DFT results

Within r2SCAN+U, CoCrTeO6 [P-31c] is found to have a quadrupole coupling size (O) of 5.48 MHz and a highest NQR line (O) of 1.48 MHz.
Within r2SCAN+rVV10, amorphous Si-Al-O (cation ratio Si:Al = 90:10) (remark: a learned potential made the glass) is found to have a harmonic heat capacity (100 K) of 0.258 J/(g K), a harmonic heat capacity (150 K) of 0.409 J/(g K), a harmonic heat capacity (200 K) of 0.537 J/(g K), a harmonic heat capacity (250 K) of 0.646 J/(g K), a harmonic heat capacity (300 K) of 0.737 J/(g K) and a harmonic heat capacity (400 K) of 0.877 J/(g K).
Within r2SCANh, Li2ScHfN3 [R3m] is found to have a formation energy of -1.6 eV per atom.
Within r2SCAN+D3(BJ), Li6Br2ICl3 [P1] (remark: doubtful) is found to have a hole mass (harmonic mean over directions) of 2.059 m_e.
Within r²SCAN, Ba2Rh4InSn3 [P-4m2] is found to have an electrons per atom (filled shells, Ba 5p) of 5.9, a band centre from the Fermi level (filled shells, Ba 5p) of -13.39 eV, an electrons per atom (filled shells, Rh 4d) of 8.6, a band centre from the Fermi level (filled shells, Rh 4d) of -2.23 eV, an electrons per atom (filled shells, In 5s) of 1.3 and a band centre from the Fermi level (filled shells, In 5s) of -5.69 eV.
Within HSE06, Al4SiC4 [P63mc] (+2% uniaxial strain along [0001]) is found to have a mean transverse strain of -0.210 %.
Mg6AuGa [I4/mmm] was studied in r²SCAN, where its resistivity times mean free path along worst axis equals 17.3 ×10⁻¹⁶ Ω m².
gallium arsenide (GaAs) [P42/mnm] was studied in r2SCAN+rVV10, where its electron density of states mass equals 0.38 m_e, its effective density of conduction states at 300 K equals 5.8e+18 per cm³, its distance to the next conduction band equals 0.00 eV, its hole mass equals 0.50 m_e, its hole density of states mass equals 1.1 m_e and its effective density of valence states at 300 K equals 3e+19 per cm³. Measurements on GaAs (phase not stated) find a hole mass of 0.082 m_e (4 K).
Within r²SCAN, copper metasilicate (CuSiO3) [R-3] is found to have a magnetic moment of 0.2 μB per atom.
Within r2SCAN+U, MgNiSi2O6 [C2/c] is found to have a bulk modulus of 134 GPa.
Within r2SCAN+rVV10, Ba2CuZrSe5 [Cmc21] is found to have a formation energy of -1.6 eV per atom.
Within PBEsol, Ba2CdS3 [Pnma] is found to have a volume of 27 Å³ per atom. Experiment gives Ba2CdS3 (Pnma) a volume of 27.77 Å³/atom (diffraction).